First-principles data

compound, symmetry, system, functional, remark, result, experimental value
rhombohedral LiSr2La3Al2Ta2O15, "R-3c, no. 167", -, DFT (r2SCAN), -, shear modulus 76 GPa; Young's modulus 197 GPa, -
trigonal IrSCl, "P3m1, no. 156", -, r²SCAN+rVV10, -, mean Bader charge (Ir) 0.66 e; mean Bader charge (S) -0.21 e; mean Bader charge (Cl) -0.45 e, -
tetragonal CaCu4In8, "I4/mmm, no. 139", -, DFT (r2SCAN), -, unscreened plasma energy of free electrons 5.07 eV; lowest plasmon 11.83 eV; plasmonic quality −ε1/ε2 at 633 nm 0.89; sunlight absorbed by an opaque piece 23 %; daylight through a 10 nm film 14 %; width of hyperbolic range 0.00 eV, -
orthorhombic Cs2CuP, "Cmcm, no. 63", -, r²SCAN+rVV10, -, elastic constant (C11) 45.8 GPa; elastic constant (C12) 13.0 GPa; elastic constant (C13) 10.5 GPa; elastic constant (C22) 35.1 GPa; elastic constant (C23) 21.7 GPa; elastic constant (C33) 32.1 GPa, -
triclinic CuMn2AlO6, "P1, no. 1", -, r²SCAN+U, -, net moment 0.2 μB/atom, -
"SnO2(100)/MgWO4(010) interface, coincidence cell 2", -, -, r²SCAN+rVV10 with HSE06 band edges, -, valence offset (film less substrate) -0.381 eV; conduction offset (film less substrate) -2.34 eV, -
rhombohedral K3TaSeTe3, "R3m, no. 160", +1.6% uniaxial deformation along [1-100], MACE-MPA-0 (machine-learned potential), without LO-TO splitting, top optical phonon 271 cm-1, -
tetragonal ErOBr, "P4/nmm, no. 129", -, r²SCAN+rVV10, -, energy of formation -3.3 eV/atom, -
monoclinic YScIn2Te4, "P2/m, no. 10", -, r²SCAN+rVV10, -, elastic constant (C46) 13.4 GPa, -
Co2Fe3Sb(PO4)6, P1, -, r²SCAN+U, -, effective density of valence states at 300 K 3.4e+20 per cm³; distance to the next valence band of its spin 0.01 eV; distance to the valence top of the other spin 0.08 eV, -
orthorhombic Yb3Pd2Ga9(011) slab, "Immm, no. 71", "outermost layer a half-occupied layer of Ga, subsurface Ga and Yb and, on the other side, outermost layer a half-occupied layer of Ga, subsurface YbGa", DFT (r2SCAN), -, mean surface energy 1.17 J/m²; mean tensile surface stress averaged over directions 0.7 N/m, -
hexagonal WSe2, "P-6m2, no. 187", -, r²SCAN and r²SCAN+rVV10, signs depend on the cell's orientation, ions' part of the Pockels coefficient (r22) 0.09 pm/V, -
tetragonal Ca2LaAg3, "P4/mmm, no. 123", -, DFT (r2SCAN), -, field gradient Vzz (Ca) 0.22 ×10²¹ V/m²; field gradient's asymmetry (Ca) 0.00; quadrupole coupling size (Ca) 0.218 MHz; highest NQR line (Ca) 0.047 MHz; field gradient Vzz (La) -5.54 ×10²¹ V/m²; field gradient's asymmetry (La) 0.00, -
trigonal SrAu2ZnGa2, "P-3m1, no. 164", -, DFT (r2SCAN), -, field gradient Vzz (Sr) -1.91 ×10²¹ V/m²; field gradient's asymmetry (Sr) 0.00; quadrupole coupling size (Sr) 14.1 MHz; highest NQR line (Sr) 2.35 MHz; field gradient Vzz (Zn) 2.32 ×10²¹ V/m²; field gradient's asymmetry (Zn) 0.00, -
tetragonal Ti2Pt2SnSi, "P-4m2, no. 115", -, PET-OMAD-S (machine-learned potential), -, volume 18 Å³/atom, -
tetragonal GaAsO4, "I4_1/amd, no. 141", -, MACE-MPA-0 (machine-learned potential), -, volume 11 Å³/atom, "GaAsO4 (P3121): volume 13.61 Å³/atom (173 K, diffraction)"
CrB4(001) deposited on Ta2O5(100), -, -, r²SCAN+rVV10, this method failed a lab check: work of separation, work of separation 1.73 J/m², -
α-OsP4, P21/c, -, DFT (r2SCAN), -, gap slope with pressure 0.2 meV/GPa; calculated gap slope with log volume -0.04 eV; calculated least direct gap slope with log volume -1.68 eV; hydrostatic bulk modulus 177 GPa, -
rhombohedral CaLa2HfO6, "R3, no. 146", "Bi-for-Hf substitution (BiHf), 1 in every 4 substituted", r²SCAN+D3(BJ)-ATM, -, net spin moment of the cell 1 μB; largest spin moment on one atom 0.168 μB, -
boron subarsenide (B6As), -, p-type carriers, r²SCAN with spin–orbit coupling, -, highest power factor over relaxation time (300 K) 31 ×10¹⁰ W/(m K² s); highest power factor over relaxation time (600 K) 97 ×10¹⁰ W/(m K² s); highest power factor over relaxation time (900 K) 140 ×10¹⁰ W/(m K² s), -
monoclinic Al2Te4O11, "P2_1/c, no. 14", -, DFT (r2SCAN), -, electron density of states mass 11 m_e; effective density of conduction states at 300 K 8.7e+20 per cm³; distance to the next conduction band 0.00 eV; hole mass 2.6 m_e; hole density of states mass 3.8 m_e; effective density of valence states at 300 K 1.9e+20 per cm³, -
triclinic Mg2AsI6Br, "P-1, no. 2", -, "an independent-particle absorption spectrum (r²SCAN, shifted to HSE06's gap)", -, calculated height of the onset of absorption above the band gap 0.02 eV; birefringence at 589 nm 0.216; refractive index at 589 nm 2.38, -
trigonal Ta3TiC2Sn2(11-20) slab, "P3m1, no. 156", 8.0 Å thick layer, HSEsol+SOC, doubtful: it includes the strain energy of another functional's geometry, surface energy 2.3 J/m2, -
hexagonal BaAg2Ga3, "P6/mmm, no. 191", -, PET-OMat-S (machine-learned potential), -, shear modulus (Hill average) 23.07 GPa; Young's modulus (Hill average) 60.63 GPa; elastic constant C11 74.42 GPa; elastic constant C12 36.95 GPa; elastic constant C13 43.98 GPa; elastic constant C33 97.94 GPa, -